First-principles data

At the r2SCAN meta-GGA level, LiLuPtPb in F-43m shows a volume of 18.9 Å³/atom. At the r2SCAN meta-GGA level, W7Ge3 in P4/mmm (no spin) shows a volume of 15.4 Å³/atom. At the PET-OMAD-S (machine-learned potential) level, Al3Cu4Ga3Sc2 in P6/mmm (1 + 1 superlattice) shows a volume of 15.3 Å³/atom. At the B3LYP level, Ba2O7Si2Zn in C2/c shows a volume of 15.4 Å³/atom. In the lab, it shows a volume of 14.81 Å³/atom (293 K, diffraction).